Calculations on trizirconium tetranitride (R-3m) (-1.6% (0001) biaxial strain) with PET-OMAD-S (machine-learned potential) yield a κl,avg (300 K) of 11.24 W/(m·K), a phonon thermal conductivity perpendicular to the c-axis at 300 K of 13.15 W/(m·K), a lattice contribution to the c-axis thermal conductivity at 300 K of 7.425 W/(m·K) and an average κL at 300 K (isotopically pure) of 11.49 W/(m·K). With PET-OMat-S (machine-learned potential), we obtain for zinc(II) oxide (uniaxially strained by +1% along [11-20]) a κl,avg (300 K) of 44.75 W/(m·K), a phonon thermal conductivity perpendicular to the c-axis at 300 K of 42.13 W/(m·K), a lattice contribution to the c-axis thermal conductivity at 300 K of 50.00 W/(m·K) and an average κL at 300 K (isotopically pure) of 48.79 W/(m·K). Experimentally, unstrained ZnO (P63mc) has a thermal conductivity of 54 W/(m K) (300 K, handbook value) and a thermal conductivity of 55 W/(m K) (along c, 295 K, time-domain thermoreflectance). Experimentally, unstrained ZnO (wurtzite, P63mc) has a thermal conductivity of 60 W/(m K) (in the basal plane).